Crystal, Symmetry, System, Method, Result, experiment
ordered CuGaSe1.5S0.5, C2, -, DFT (r2SCAN), highest LO frequency of the IR-active modes 349 cm-1, -
TiV4W(0 0 1), C2/m, -, DFT (r2SCAN), surface energy 2.55 J/m², -
NaTlRaO3, C2/c, -, r2SCAN shifted to the HSE06 gap, n(0) 2.06; electronic dielectric constant 4.25; index of refraction at 589 nm 2.18; long-wavelength birefringence 0.096; double refraction for 589 nm light 0.105; direct absorption onset at α = 1 μm⁻¹ 2.53 eV, -
Ca8As5Br, I-4, -, r2SCAN+rVV10, Bader partial charge averaged over Ca sites 1.40 e; Bader partial charge averaged over As sites -2.05 e; Bader partial charge averaged over Br sites -0.93 e, -
Ba2Cu4SnSb3, P-4m2, -, DFT (r2SCAN), orbital-resolved DOS at EF for Ba 5d (eV⁻¹ per Ba atom) 0.26; orbital-resolved DOS at EF for Cu 3d (eV⁻¹ per Cu atom) 0.13; orbital-resolved DOS at EF for Sn 5s (eV⁻¹ per Sn atom) 0.020; orbital-resolved DOS at EF for Sn 5p (eV⁻¹ per Sn atom) 0.48; orbital-resolved DOS at EF for Sb 5s (eV⁻¹ per Sb atom) 0.026; orbital-resolved DOS at EF for Sb 5p (eV⁻¹ per Sb atom) 0.40, -
AlSnSe, R-3m, -, r2SCAN+rVV10, nearest-neighbour Al–Se distance 2.54 Å; nearest-neighbour Al–Sn distance 2.63 Å, -
Yb3H8, P-31m, -, DFT (r2SCAN), plasma energy ħω_p 0.36 eV; r.m.s. Fermi speed 0.18 ×10⁵ m/s; ρλ 89.0 ×10⁻¹⁶ Ω m²; smallest principal plasma frequency 0.30 eV; largest principal plasma frequency 0.39 eV; resistivity–mean free path product along the best axis 85.2 ×10⁻¹⁶ Ω m², -
Ti2Ga3(1 0 0), P4/m, Ga termination above Ti, DFT (r2SCAN), electron work function 4.33 eV, -
C8H8ClN3O5Ru, P-1, -, r2SCAN+rVV10, volume per atom 10.9 Å³/atom, -
MgHf5Rh6, Immm, -, DFT (r2SCAN), nearest-neighbour Hf–Rh distance 2.77 Å; nearest-neighbour Mg–Rh distance 2.82 Å, -
HfZnGe2, P4/nmm, -, DFT (r2SCAN), nearest-neighbour Zn–Ge distance 2.62 Å; nearest-neighbour Ge–Ge distance 2.68 Å; nearest-neighbour Hf–Ge distance 2.78 Å, -
C4H4Mo2N2O6, Pbca, -, r2SCAN+rVV10, volume per atom 10.9 Å³/atom, "volume = 10.90 Å³/atom (293 K, diffraction)"
Ca2IrPtN, P4/mmm, -, DFT (r2SCAN), R(450 nm) 55 %; R(550 nm) 59 %; R(633 nm) 59 %; R(650 nm) 60 %, -
Li3Pb(1 1 0), Fm-3m, -, DFT (r2SCAN), electron work function 3.79 eV, -
YCoIrGe2, I-4m2, -, PET-OMat-S (machine-learned potential), frequency of the lowest Γ-point optical mode (negative values denote imaginary frequencies) 113.0 cm-1, -
YVO4, I41/amd, -, DFT (r2SCAN), compression modulus 141 GPa, "bulk modulus = 130 GPa (powder, high-pressure X-ray diffraction in nitrogen)"